Simulation summary

crystal & space group & system & theory & remark & result & experiment \\
\hline
MoW7 & Im-3m, no. 229 & - & DFT (PBEsol) & doubtful: the k-mesh, or the interpolation on it, may be too coarse & electron-phonon coupling constant λ 0.327; electrons' mean free path at 300 K 15.66 nm & - \\
BiTa2Se4 & R-3m & - & r2SCAN+D4 & - & spin polarisation of the current, negative for the minority spin 0.0 %; root-mean-square Fermi velocity 5.02 10⁵ m/s; lowest plasma frequency of any direction 2.54 eV; highest plasma frequency of any direction 3.92 eV; resistivity times mean free path 21.7 10⁻¹⁶ Ω m²; resistivity times mean free path, along the best axis 16.8 10⁻¹⁶ Ω m² & - \\
tetragonal YC2 & I4/mmm & - & r2SCAN meta-GGA & - & density of states within about 0.2 eV of the Fermi level 0.240 states/eV per atom; mean Fermi velocity 9.736 10⁵ m/s; Drude plasma energy (mean over directions) 7.107 eV; Drude plasma energy (in the basal plane) 6.551 eV; Drude plasma energy (along c) 8.106 eV; resistivity times mean free path, ρλ (mean over directions) 10.42 10⁻¹⁶ Ω m² & - \\
Rb4Ta3SbO12 & Pm & - & r2SCAN meta-GGA & - & net magnetic moment 0.00 μB/atom & - \\
KOH·H2O & Cm, no. 8 & - & r2SCAN+rVV10 & - & density 2.00 g/cm³; energy above competing phases 6 meV/atom; cohesive energy 3.60 eV/atom & - \\
AgVI3 & R-3, no. 148 & - & r2SCAN+rVV10 & - & net magnetic moment 0.60 μB/atom & - \\
Cs2InSbI6 & Fm-3m, no. 225 & - & r2SCAN+rVV10 & - & formation energy -0.99 eV/atom & - \\
Hg(IO3)2 & P3, no. 143 & - & DFT (PBEsol) & - & volume 15.6 Å³/atom & Hg(IO3)2 (P21): volume = 15.78 Å³/atom (diffraction) \\
MoReOs2 & Cmcm, no. 63 & - & r2SCAN meta-GGA & - & density 18.90 g/cm³; energy above competing phases 58 meV/atom; cohesive energy 7.37 eV/atom; states at Fermi level 0.78 per eV per atom & - \\
K2PdP2 & Cmcm, no. 63 & - & r2SCAN+rVV10 & - & density 3.41 g/cm³; energy above competing phases 198 meV/atom; cohesive energy 3.10 eV/atom; states at Fermi level 0.53 per eV per atom & density = 3.142 g/cm³ (K2PdAs2 type, X-ray) \\
CsKMg2F6 & Fm-3m, no. 225 & - & r2SCAN, Reuss's bound at 300 K & - & Reuss bulk modulus at 300 K by r2SCAN 68.6 GPa & - \\
ZrHfC2 & Pmmn, no. 59 & - & DFT (PBEsol) & - & volume 12.5 Å³/atom & - \\
MnBe4Si & F-43m, no. 216 & - & r2SCAN meta-GGA & - & net magnetic moment 0.00 μB/atom & - \\
Sr2In5Al & P4/mmm, no. 123 & - & DFT (PBEsol) & - & density 6.17 g/cm³; states at Fermi level 0.43 per eV per atom & - \\
In3P2As & Pmm2, no. 25 & +1% biaxial strain in the (001) plane & PET-OMat-S+D3(BJ) (machine-learned potential) & - & volume 26.8 Å³/atom & - \\
Al2BAs3 & I-4m2 & -1% biaxial strain in the (110) plane & DFT (PBEsol) & without LO-TO splitting & highest zone-center phonon frequency 586 cm-1 & - \\